First-principles data

Ni₅Pt₆Ga (Cmmm, orthorhombic)
functional: r²SCAN
energy above hull: 5 meV/atom
cohesive energy: 5.25 eV/atom
states at Fermi level: 0.85 per eV per atom
unenhanced Sommerfeld coefficient: 24.1 mJ/(mol K²)
density: 15.91 g/cm³
formation energy with spin-orbit coupling: -0.225 eV/atom

Sr2Pd5As3 (Ibam)
functional: r²SCAN
energy above hull: 50 meV/atom
cohesive energy: 4.05 eV/atom
states at Fermi level: 0.58 per eV per atom
unenhanced Sommerfeld coefficient: 13.6 mJ/(mol K²)
density: 7.74 g/cm³

Ta2WSi6 (C222)
functional: r²SCAN
energy above hull: 30 meV/atom
cohesive energy: 6.15 eV/atom
states at Fermi level: 0.25 per eV per atom
unenhanced Sommerfeld coefficient: 5.40 mJ/(mol K²)
density: 9.39 g/cm³
formation energy with spin-orbit coupling: -0.371 eV/atom

Na2In2RhO6 (C2/m)
functional: r²SCAN
energy above hull: 65 meV/atom
cohesive energy: 4.24 eV/atom
states at Fermi level: 0.09 per eV per atom
unenhanced Sommerfeld coefficient: 2.4 mJ/(mol K²)
density: 5.51 g/cm³

post-perovskite CaPtO₃
functional: r²SCAN
mean linear thermal expansion coefficient at 300 K: 7.043 10⁻⁶/K
mean Grüneisen parameter at 300 K: 1.311
heat capacity at constant pressure at 300 K: 95.00 J/(mol K)
entropy at 298.15 K: 89.10 J/(mol K)
experiment: Grüneisen parameter 1.16 (291 K, expansion and compression by neutron powder diffraction)

LaMg2Sb2 (P-3m1)
functional: r²SCAN+rVV10
energy above hull: 0.0 meV/atom
cohesive energy: 3.55 eV/atom
states at Fermi level: 0.40 per eV per atom
unenhanced Sommerfeld coefficient: 4.75 mJ/(mol K²)
density: 4.98 g/cm³
formation energy with spin-orbit coupling: -0.855 eV/atom

Mg₂Si (P4/nmm, tetragonal)
functional: PBEsol
lowest optical phonon at the zone centre (negative if imaginary): 122.3 cm⁻¹
mean linear thermal expansion coefficient at 300 K: 20.52 10⁻⁶/K
thermal expansion coefficient across the c axis at 300 K: 25.12 10⁻⁶/K
thermal expansion coefficient along the c axis at 300 K: 11.31 10⁻⁶/K
mean Grüneisen parameter at 300 K: 1.764
heat capacity at constant pressure at 300 K: 71.34 J/(mol K)
experiment: Mg2Si (CaF2 type, Fm-3m): linear thermal expansion coefficient 14.8 10⁻⁶/K; Mg2Si (Fm-3m): linear thermal expansion coefficient 15.5 10⁻⁶/K, linear thermal expansion coefficient 11.5 10⁻⁶/K (300 K), Grüneisen parameter 1.17 (polycrystal, 295 K, macroscopic value from thermal expansion and calorimetry), heat capacity 70.29 J/(mol K) (290 to 373 K)

Ba₂Mg₁₇ (R-3m, rhombohedral)
functional: r²SCAN
energy above hull: 0.0 meV/atom
cohesive energy: 1.81 eV/atom
states at Fermi level: 0.51 per eV per atom
unenhanced Sommerfeld coefficient: 22.6 mJ/(mol K²)
density: 2.26 g/cm³

LiTlO₂ (I4₁/amd, tetragonal)
functional: r²SCAN
isochoric heat capacity (50 K): 26.0 J/(mol K)
isochoric heat capacity (100 K): 49.2 J/(mol K)
isochoric heat capacity (200 K): 76.0 J/(mol K)
isochoric heat capacity (298 K): 87.2 J/(mol K)
isochoric heat capacity (600 K): 96.4 J/(mol K)
isochoric heat capacity (1000 K): 98.4 J/(mol K)

Y3Zn2Al7 (R-3m)
functional: r²SCAN
energy above hull: 30 meV/atom
cohesive energy: 3.84 eV/atom
states at Fermi level: 0.29 per eV per atom
unenhanced Sommerfeld coefficient: 8.3 mJ/(mol K²)
density: 4.30 g/cm³

Ti₃WAl (C2/m, monoclinic)
functional: r²SCAN
energy above hull: 60 meV/atom
cohesive energy: 5.32 eV/atom
states at Fermi level: 0.84 per eV per atom
unenhanced Sommerfeld coefficient: 9.90 mJ/(mol K²)
density: 7.17 g/cm³
formation energy with spin-orbit coupling: -0.186 eV/atom

SrAu2P4 (Fddd)
functional: r²SCAN
vibrational entropy (50 K): 44.1 J/(mol K)
vibrational entropy (100 K): 100.1 J/(mol K)
vibrational entropy (200 K): 183.4 J/(mol K)
vibrational entropy (298 K): 242.9 J/(mol K)
vibrational entropy (600 K): 357.7 J/(mol K)
vibrational entropy (1000 K): 445.2 J/(mol K)

La₂Pd₄Pt₂P (I4/mmm, tetragonal)
functional: r²SCAN
energy above hull: 50 meV/atom
cohesive energy: 5.27 eV/atom
states at Fermi level: 0.27 per eV per atom
unenhanced Sommerfeld coefficient: 5.76 mJ/(mol K²)
density: 11.04 g/cm³
formation energy with spin-orbit coupling: -0.914 eV/atom

Ca5CoO6 (C2/m)
functional: r²SCAN+U
isochoric heat capacity (50 K): 26 J/(mol K)
isochoric heat capacity (100 K): 102 J/(mol K)
isochoric heat capacity (200 K): 208 J/(mol K)
isochoric heat capacity (298 K): 251 J/(mol K)
isochoric heat capacity (600 K): 286 J/(mol K)
isochoric heat capacity (1000 K): 294 J/(mol K)

Pt₃Ni₄(11-20) surface (R-3m, rhombohedral), 4.0 Å film
functional: PBEsol+DMFT
electronic heat capacity coefficient γ: 82.67 mJ/(mol K²)

Fe₃N₂ (Pbcm, orthorhombic)
functional: r²SCAN
energy above hull: 155 meV/atom
cohesive energy: 4.69 eV/atom
states at Fermi level: 0.27 per eV per atom
unenhanced Sommerfeld coefficient: 3.20 mJ/(mol K²)
density: 6.13 g/cm³

Ni2GeS4 (Fd-3m)
functional: PBEsol+DMFT
electronic heat capacity coefficient γ: 22.806 mJ/(mol K²)

Ti₂Ir (I4/mcm, tetragonal)
functional: PBEsol+DMFT
electronic heat capacity coefficient γ: 10.593 mJ/(mol K²)

BaFeSi₃(100) surface (I4mm, tetragonal), 10.6 Å film
functional: PBEsol+DMFT
electronic heat capacity coefficient γ: 25.850 mJ/(mol K²)

PrNi₂B₂C (I4/mmm, tetragonal), element: Ni
functional: r²SCAN, harmonic, at constant volume
harmonic heat capacity at 298 K by r2SCAN: 114.6 J/(mol K)

Lu₃Mn₃Ga₂Si (P-62m, hexagonal)
functional: r²SCAN
energy above hull: 14 meV/atom
cohesive energy: 4.20 eV/atom
states at Fermi level: 0.42 per eV per atom
unenhanced Sommerfeld coefficient: 8.91 mJ/(mol K²)
density: 8.44 g/cm³

Co₃Ir (P-6m2, hexagonal)
functional: PBEsol+DMFT
electronic heat capacity coefficient γ: 60.76 mJ/(mol K²)

C6H6LiNO4 (P21/c)
functional: r²SCAN+rVV10
vibrational entropy (50 K): 20 J/(mol K)
vibrational entropy (100 K): 59 J/(mol K)
vibrational entropy (200 K): 131 J/(mol K)
vibrational entropy (298 K): 196 J/(mol K)
vibrational entropy (600 K): 367 J/(mol K)
vibrational entropy (1000 K): 536 J/(mol K)

Y₂Ir₄ZnGe₃ (P-4m2, tetragonal)
functional: r²SCAN
energy above hull: 47 meV/atom
cohesive energy: 5.78 eV/atom
states at Fermi level: 0.57 per eV per atom
unenhanced Sommerfeld coefficient: 13.5 mJ/(mol K²)
density: 11.58 g/cm³
formation energy with spin-orbit coupling: -0.782 eV/atom